Compound & Symmetry & Case & experiment & Method & Remark & Result \\
\hline
zincblende boron nitride & - & shear strain of +2.25% between the [110] and [001] directions & BN (hexagonal layered, P63/mmc): smallest direct gap 6.36 eV (film, 300 K, photocurrent excitation spectroscopy) & DD-r2SCANH & - & theoretical direct gap Eg,dir 11.21 eV \\
Lu2SbBi & R-3m & - & - & PET-OMat-S (machine-learned potential) & - & incompressibility 55 GPa \\
Sc3Hf3FeAs2 & P-62m & - & - & DFT-r2SCAN & - & net magnetization 0.36 μB/atom \\
Be$_{2}$GeSiP$_{4}$ & I-4 & Sm substitutional on Ge & - & r2SCAN with HSE06 band edges & - & number of unpaired non-4f electrons (q = 0) 1; number of unpaired non-4f electrons (q = -1) 0.00 \\
Hf2MoSi2 & P4/mbm & - & - & DFT-PBEsol & - & density of electronic states g(E) within roughly 0.2 eV on either side of the Fermi level 0.316 states/eV per atom \\
NaPbIF2 & Cmcm & - & - & r2SCAN shifted to the HSE06 gap & - & energy at which direct absorption first reaches 1 per micrometre 4.33 eV; theoretical absorption onset relative to the band gap 0.63 eV; energy at which direct absorption first reaches 10 per micrometre 4.60 eV; absorption coefficient at 589 nm from direct transitions 0.00 per μm; ideal solar cell efficiency η (thickness L = 0.5 μm, direct absorption) 0.0 % \\
Y2ScMg & Imm2 & - & - & DFT-r2SCAN & - & shortest Sc–Mg bond length 3.07 Å; shortest Y–Mg bond length 3.27 Å \\
Sc7Ge2S6 & Fm-3m & - & - & DFT-r2SCAN & - & incompressibility 84 GPa \\
Ba3ScHf2O9 & P-3m1 & neutral Ba vacancy (site 1 of 2), 30-atom cell, from the pure elements & - & r2SCAN+D3(BJ)-ATM+SOC & - & formation enthalpy 10.41 eV \\
Ag2CuVTe4 & P-42m & - & - & r2SCAN+rVV10 & - & Ps 0.0 μC/cm2 \\
palladium silicide (Pd2Si) & P-62m & Mn_Si (site 1 of 2), x_Mn = 5.56% & - & DFT-r2SCAN & - & density of electronic states g(E) within roughly 0.4 eV on either side of the Fermi level 0.254 states/eV per atom; spin polarization near the Fermi level 2.43 %; total spin magnetic moment of the cell 4.762 μ_B; max. atomic spin moment ms 4.239 μ_B \\
In2Se5 & Cc & - & - & r2SCAN+rVV10 and r2SCAN & signs depend on the cell's orientation & e11 0.37 C m⁻²; e12 -0.26 C m⁻²; e13 -0.15 C m⁻²; e15 -0.07 C m⁻²; e24 -0.02 C m⁻²; e26 -0.16 C m⁻² \\
Sc3Zr & Imm2 & - & - & DFT-r2SCAN & - & Vzz(Zr) 4.57 ×10²¹ V/m²; quadrupole asymmetry parameter for zirconium 0.36; magnitude of the Zr quadrupole coupling constant 19.5 MHz; frequency of the uppermost Zr NQR line 5.69 MHz \\
SnSiF6 & C2/c & - & - & DFT-r2SCAN & - & E_f -3.04 eV/atom \\
R-3c AlF3(01-12) grown on F-43m InSb(110) & - & - & - & r2SCAN+rVV10 & - & work of separation 0.33 J m-2; shortest film–substrate distance 2.33 Å; interface dipole (ID) 1.03 eV \\
La2MoN3 & Immm & - & - & DFT-r2SCAN & - & N(EF) 0.45 per eV per atom \\
Ti3Ni4Bi2Sb2 & I-42m & - & - & DFT-r2SCAN & - & magnitude of the Bi quadrupole coupling constant 231 MHz; frequency of the uppermost Bi NQR line 38.4 MHz; Vzz(Sb) -6.53 ×10²¹ V/m²; quadrupole asymmetry parameter for antimony 0.74; magnitude of the Sb quadrupole coupling constant 85.8 MHz; frequency of the uppermost Sb NQR line 23.7 MHz \\
thallium tetrachlorogallate (TlGaCl4) & Pnma & - & - & r2SCAN and r2SCAN+rVV10 & has imaginary modes & clamped-ion dielectric permittivity ε(∞) 3.15; refraction index 1.77; birefringence Δn 0.054; reflectivity below the band gap 0.078; clamped-ion polarisability 17.0 Å³ per formula unit; highest polar LO phonon frequency 401 cm-1 \\
Ca2La3N4 & C2/m & - & - & DFT-r2SCAN & - & Vzz(Ca) -2.65 ×10²¹ V/m²; quadrupole asymmetry parameter for calcium 0.57; magnitude of the Ca quadrupole coupling constant 2.61 MHz; frequency of the uppermost Ca NQR line 0.541 MHz \\
Cs2YMg3F12 & R-3m & - & - & DFT-HSE06 & - & magnitude of the largest F magnetic moment within atomic spheres 0.16 μ_B \\
In5GaP5As & P3m1 & -1% (11-20) biaxial strain & - & DFT-PBEsol & without LO-TO splitting & highest phonon wavenumber at q = 0 (without LO–TO splitting) 361 cm-1 \\
AlNbBr8 & Cmcm & - & - & an optimally tuned hybrid (PBE-based) & - & tuned short-range exact-exchange admixture 51.3 %; quadratic spread of the Wannier function used to tune the functional 1.73 Å² \\
TaTiN2 & Pmc21 & - & - & DFT-PBEsol & - & lowest zone-center optical phonon frequency (negative if imaginary) 94.31 cm-1 \\
Ba7Pd(BO3)6 & R-3 & (10-11) facet, B termination above O, from the bulk band edges & - & DFT-HSE06 & - & surface IP 6.54 eV \\